| Formula | Space group | System | observed | Functional | Remark | Result |
|---|---|---|---|---|---|---|
| Ni2AsO4Cl | I41/amd | - | - | a study of an altermagnet's splitting in HSE06 (with r2SCAN+U's k-mesh correction) | - | average altermagnetic spin splitting (HSE06) 0.043 eV |
| AlGaP2 | P-4m2 | +2% biaxial strain in the (001) plane | - | LDA+SOC | - | hole effective mass m_h* harmonically averaged over directions 0.285 m0 |
| SnInNaO4 | Pnma | - | - | r²SCAN | - | magnetic moment 0.00 μB per atom |
| AuLi2F6 | P42/mnm | - | - | r²SCAN | - | density 5.20 g/cm3; cohesive energy (E_coh) 3.34 eV atom⁻¹ |
| PtS | P42/mmc | -1.5% uniaxial strain along [001] | unstrained PtS (P42/mmc): volume 18.36 Å³/atom (diffraction) | LDA | - | V/N 18.0 A^3/atom |
| CdHgI4 | P-4m2 | - | - | HSE06 | - | computed minimum direct band gap 2.40 eV; computed SOC-corrected band gap 2.06 eV |
| Cu2LiF6 | P42/mnm | - | - | HSE06 | - | computed bandgap 1.40 eV |
| Ni4Co5V3 | C2/m | - | - | r²SCAN | - | highest magnetic moment on any atom 1.44 μB; magnetization 0.28 T; magnitude of the spin polarisation P at the Fermi energy 61 % |
| SiTe | R3m | - | - | r2SCAN+D4 | - | density 4.98 g/cm3; electronic density of states at the Fermi level N(E_F) 0.01 per eV per atom |
| NiZnF5 | C2 | - | - | r2SCAN+U | - | highest magnetic moment on any atom 1.70 μB; magnetization 0.15 T; magnetic energy difference ΔE = E_other − E_FM (lowest-energy other order) 1 meV per magnetic atom |
| GaB2As2Sb | P3m1 | - | - | B3PW91 | - | computed bandgap 1.37 eV |
| K2CuFeF6 | Fm-3m | - | - | r²SCAN | - | density 3.77 g/cm3 |
| AlSb | - | +1.5% biaxial strain in the (001) plane | unstrained AlSb (F-43m): volume 28.86 Å³/atom (diffraction) | r²SCAN | - | V/N 30.0 A^3/atom |
| Co3FeSc2 | R-3m | - | - | r²SCAN | - | highest magnetic moment on any atom 2.60 μB; magnetization 0.70 T; magnitude of the spin polarisation P at the Fermi energy 51 %; magnetic energy difference ΔE = E_other − E_FM (lowest-energy other order) 105 meV per magnetic atom |
| GaPdLi2 | F-43m | - | - | GGA-PBEsol | - | density 5.812 g/cm3; mean distance to the closest neighbouring atom 2.603 Å; unit-cell parameter a 6.011 Å; average distance from the Pd site to its 8 nearest neighbors 2.603 Å |
| Co2P | Fm-3m | - | Co2P (C23, Pnma): density 7.5 g/cm³ | r²SCAN | - | density 7.43 g/cm3; cohesive energy (E_coh) 4.73 eV atom⁻¹; electronic density of states at the Fermi level N(E_F) 0.445 per eV per atom |
| TiAlLiO4 | P4122 | - | - | HSE06 | - | computed minimum direct band gap 4.75 eV |
| In2SeS | Pmma | - | - | r2SCAN+rVV10 | - | V/N 24.0 A^3/atom |
| FeAgK2Cl6 | P21/c | - | - | r2SCAN+U+rVV10 | - | formation energy per atom -1.49 eV atom⁻¹ |
| lithium-doped ZnO with a dopant concentration of 10^15 cm⁻³, annealed at 850 °C after growth at 850 °C, an anion share of 0.9 and a hydrogen partial pressure of 10^0 bar | - | - | - | r2SCAN | hydrogen from H2 or its compound with the anion, whichever gives it the lower chemical potential; an upper limit | log₁₀(compensating charge density/cm⁻³) 12 |
| Al2PAs | P-4m2 | - | - | PBE+D3(BJ) | - | V/N 21.5 A^3/atom |
| TiN gate on 2.1 nm HfO2 over a 0.5 nm SiO2 interfacial layer (1 N incorporated in the O plane, 4 Hf in the contact plane, 2 of the second-plane sites vacant) | - | - | - | Tsu-Esaki tunnelling with the PBEsol/HSE06 barrier and PBEsol band mass | - | log10 of the gate leakage J_leak -1.87 A/cm² |
| perovskite CeSrO3 | - | - | - | r²SCAN | - | V/N 15.9 A^3/atom |
| GaP | - | at 4 GPa | GaP (zincblende, F-43m) at ambient pressure: smallest direct gap 2.78 eV (300 K, at zone centre) | GW (G0W0@PBE) | - | computed minimum vertical band gap 3.056 eV |
| WH2 | Fm-3m | - | - | r²SCAN | - | V/N 7.1 A^3/atom |
| CoLaSrO4 | I4mm | - | - | r²SCAN | - | density 6.54 g/cm3; formation energy ΔE_cp relative to the most competing phases -18 meV/atom; cohesive energy (E_coh) 5.82 eV atom⁻¹ |
| Zr2Ag2Tl | I4/mmm | - | - | r2SCAN, for the best-conducting or the mean polarisation | above a zero of ε1 at 1.89 eV that is too damped to count | lowest plasmon energy ħω_p (highest-conductivity or averaged polarization) 11.59 eV |
| 1T-PtTe2 | - | - | - | optB86b-vdW | - | magnetic moment 0.00 μB per atom |
| Co2BaP2 | I4/mmm | - | - | GGA-PBEsol | the magnetic order is undecided | highest magnetic moment on any atom 0.22 μB; magnetization 0.07 T; magnitude of the spin polarisation P at the Fermi energy 27 %; magnetic energy difference ΔE = E_other − E_FM (lowest-energy other order) 0.0 meV per magnetic atom |
| HgK2SiSe4 | I-42m | - | - | PET-OMAD, Reuss's bound at 300 K (on a structure that the potential relaxed and DFT didn't) | - | MLIP-predicted bulk modulus (Reuss average) at room temperature 20 GPa |
| NbS2Br2 | C2/m | - | - | r2SCAN+rVV10 | - | hole effective mass in the heaviest direction 10.1 m0; energy separation between the highest and second-highest valence bands at the VBM k-point 1.07 eV; smallest vertical gap to the next band up among states near the conduction band edge 0.49 eV; minimum splitting between the top two valence bands near the VBM 0.73 eV; magnitude of the exchange splitting of the conduction band edge 0.00 eV; energy separation between the VBM and the opposite-spin valence band edge 0.00 eV |
| perovskite SnBaO3 | - | - | smallest direct gap 3.5 eV (cubic perovskite, approximate) | AM05 | - | computed minimum vertical band gap 0.724 eV |